First-principles data

TlAg16Mg7O32 (I-4, no. 82)
functional: r2SCAN meta-GGA
formation enthalpy: -0.80 eV per atom

Ba4FeRuO8 (Cmmm, no. 65)
functional: r2SCAN+U
formation enthalpy: -2.48 eV per atom

MgZnO2 (C2/c)
functional: DFT (PBEsol)
formation enthalpy: -1.96 eV per atom

Mn8InSn3S16 (Pmmm, no. 47)
functional: r2SCAN meta-GGA
formation enthalpy: -0.83 eV per atom

Ba2Mg3GaSn4 (P-4m2, no. 115)
functional: r2SCAN meta-GGA
formation enthalpy: -0.51 eV per atom

Ca2CoMnN2 (P42/mnm, no. 136)
functional: r2SCAN meta-GGA
formation enthalpy: -0.74 eV per atom

Mn2Au4Zn3 (C2/m, no. 12)
functional: r2SCAN meta-GGA
formation enthalpy: -0.23 eV per atom

Au10InSn (C2/m, no. 12)
functional: HSE06 hybrid DFT
formation enthalpy: -0.06 eV per atom

Hf2MnIr2NiAl2 (P-4m2, no. 115)
functional: DFT (PBEsol)
formation enthalpy: -0.74 eV per atom

Y6Zn3Al2Ga (Immm, no. 71)
functional: r2SCAN meta-GGA
formation enthalpy: -0.49 eV per atom

HfZr2Al (P4/mmm, no. 123)
functional: rVV10
formation enthalpy: -0.26 eV per atom

Ag6AmF12 (P-1, no. 2)
functional: r2SCAN meta-GGA
formation enthalpy: -1.82 eV per atom

Co5As (Cmmm, no. 65)
functional: DFT (PBEsol)
formation enthalpy: -0.03 eV per atom

ReRuB4 (Pmma)
functional: r2SCAN meta-GGA
formation enthalpy: -0.39 eV per atom

C12H8Br2N4Ni (Fdd2, no. 43)
functional: r2SCAN+rVV10
formation enthalpy: 0.01 eV per atom

Sc3Ni6Al2 (Im-3m, no. 229)
functional: r2SCAN meta-GGA
formation enthalpy: -0.59 eV per atom

ZrNbGa2Sb2 (P4mm, no. 99)
functional: DFT (PBEsol)
formation enthalpy: -0.40 eV per atom

Ca3AgIn3 (C2/m, no. 12)
functional: r2SCAN meta-GGA
formation enthalpy: -0.49 eV per atom

NiPt5Cu4Ga2 (C2/m)
functional: MACE-MPA-0 (machine-learned potential)
formation enthalpy: -0.35 eV per atom

Zr2Al4C5 (R-3m, no. 166)
functional: r2SCAN meta-GGA
formation enthalpy: -0.51 eV per atom

Na2PtBr6 (R-3)
functional: r2SCAN+D3(BJ)
formation enthalpy: -1.20 eV per atom
experimental value: Na2PtBr6 (phase not stated): formation enthalpy = -221.8 kcal/mol (298 K)

V2.25Mo0.75Si (Pm-3n, no. 223), random alloy
functional: r2SCAN meta-GGA
formation enthalpy: -0.51 eV per atom

hexagonal iron monogermanide
functional: rVV10
formation enthalpy: -0.06 eV per atom

PbAl2S4 (I422, no. 97)
functional: r2SCAN meta-GGA
formation enthalpy: -1.10 eV per atom

scheelite-type UGeO4
functional: r2SCAN+U
formation enthalpy: -2.80 eV per atom

L12 FePd3 (Pm-3m, no. 221)
functional: DFT (PBEsol)
formation enthalpy: -0.08 eV per atom
experimental value: formation enthalpy = -63.99 kJ/mol (high-temperature direct synthesis calorimetry)

TiNi5 (Cmmm, no. 65)
functional: r2SCAN meta-GGA
formation enthalpy: -0.26 eV per atom

Sr2Pt3AgIn4 (P-4m2, no. 115)
functional: r2SCAN meta-GGA
formation enthalpy: -0.69 eV per atom

BaAu3B2 (P6/mmm, no. 191)
functional: r2SCAN+SOC
formation enthalpy: 0.15 eV per atom

Ti2Pd10AgAu5In2 (C2/m, no. 12)
functional: r2SCAN meta-GGA
formation enthalpy: -0.44 eV per atom

Y8Ge3Te4Se (R-3m)
functional: r2SCAN+rVV10
formation enthalpy: -1.57 eV per atom

B2 TiRu
functional: r2SCAN meta-GGA
formation enthalpy: -0.84 eV per atom
experimental value: formation enthalpy = -154 kJ/mol (by calorimetry)